Computed values

## CuRhMnMg in I-4m2
r2SCAN meta-GGA results
energy above hull (E_hull): 39 meV/atom
atomisation energy per atom: 3.87 eV atom⁻¹
density of states at the Fermi energy: 0.26 per eV per atom
bare electronic specific heat coefficient γ: 2.40 mJ/(mol K²)
ρ: 7.24 g cm⁻³

## Mg2TiRh3 in Cmmm
r2SCAN meta-GGA results
energy above hull (E_hull): 0.0 meV/atom
atomisation energy per atom: 4.83 eV atom⁻¹
density of states at the Fermi energy: 0.32 per eV per atom
bare electronic specific heat coefficient γ: 4.50 mJ/(mol K²)
ρ: 7.67 g cm⁻³

## ZnPt9Zr2 in P4/mmm
r2SCAN meta-GGA results
energy above hull (E_hull): 0.0 meV/atom
atomisation energy per atom: 6.23 eV atom⁻¹
density of states at the Fermi energy: 0.55 per eV per atom
bare electronic specific heat coefficient γ: 15.6 mJ/(mol K²)
ρ: 17.59 g cm⁻³
formation energy with SOC: -0.863 eV atom⁻¹

## Sn3IrNi4La2 in P-4m2
r2SCAN meta-GGA results
energy above hull (E_hull): 102 meV/atom
atomisation energy per atom: 4.79 eV atom⁻¹
density of states at the Fermi energy: 0.82 per eV per atom
bare electronic specific heat coefficient γ: 19.4 mJ/(mol K²)
ρ: 9.05 g cm⁻³
formation energy with SOC: -0.456 eV atom⁻¹

## MgFeIn4 in Pmma
r2SCAN meta-GGA results
energy above hull (E_hull): 115 meV/atom
atomisation energy per atom: 2.60 eV atom⁻¹
density of states at the Fermi energy: 0.34 per eV per atom
bare electronic specific heat coefficient γ: 4.74 mJ/(mol K²)
ρ: 6.77 g cm⁻³

## GaCoV4C2 in P-6m2
r2SCAN meta-GGA results
energy above hull (E_hull): 84 meV/atom
atomisation energy per atom: 5.63 eV atom⁻¹
density of states at the Fermi energy: 0.44 per eV per atom
bare electronic specific heat coefficient γ: 8.32 mJ/(mol K²)
ρ: 6.56 g cm⁻³

## ZnPtPdBa in R3m
r2SCAN meta-GGA results
energy above hull (E_hull): 71 meV/atom
atomisation energy per atom: 4.00 eV atom⁻¹
density of states at the Fermi energy: 0.39 per eV per atom
bare electronic specific heat coefficient γ: 3.68 mJ/(mol K²)
ρ: 8.91 g cm⁻³
formation energy with SOC: -0.658 eV atom⁻¹

## Zn2TiSc in Fm-3m
r2SCAN meta-GGA results
energy above hull (E_hull): 39 meV/atom
atomisation energy per atom: 3.21 eV atom⁻¹
density of states at the Fermi energy: 0.46 per eV per atom
bare electronic specific heat coefficient γ: 4.36 mJ/(mol K²)
ρ: 5.46 g cm⁻³

## BaAu2Al4 in Pnma
r2SCAN meta-GGA results
energy above hull (E_hull): 0.0 meV/atom
atomisation energy per atom: 3.87 eV atom⁻¹
density of states at the Fermi energy: 0.30 per eV per atom
bare electronic specific heat coefficient γ: 4.90 mJ/(mol K²)
ρ: 7.25 g cm⁻³
formation energy with SOC: -0.582 eV atom⁻¹

## ZrPd2Te3 in P21/m
r²SCAN+rVV10 results
energy above hull (E_hull): 50 meV/atom
atomisation energy per atom: 4.40 eV atom⁻¹
density of states at the Fermi energy: 0.65 per eV per atom
bare electronic specific heat coefficient γ: 9.18 mJ/(mol K²)
ρ: 7.40 g cm⁻³
formation energy with SOC: -0.666 eV atom⁻¹

## AuBe5-type Ni5U
r2SCAN meta-GGA results
energy above hull (E_hull): 6 meV/atom
atomisation energy per atom: 5.00 eV atom⁻¹
density of states at the Fermi energy: 0.60 per eV per atom
bare electronic specific heat coefficient γ: 8.46 mJ/(mol K²)
ρ: 11.71 g cm⁻³
formation energy with SOC: -0.258 eV atom⁻¹
measured: density 11.31 g/cm³ (face-centered cubic), formation enthalpy -237.2 kJ/mol (295 K, solution calorimetry in liquid aluminium)

## Zn8Ag6Mg in R-3
r2SCAN meta-GGA results
energy above hull (E_hull): 92 meV/atom
atomisation energy per atom: 2.03 eV atom⁻¹
density of states at the Fermi energy: 0.30 per eV per atom
bare electronic specific heat coefficient γ: 10.6 mJ/(mol K²)
ρ: 7.97 g cm⁻³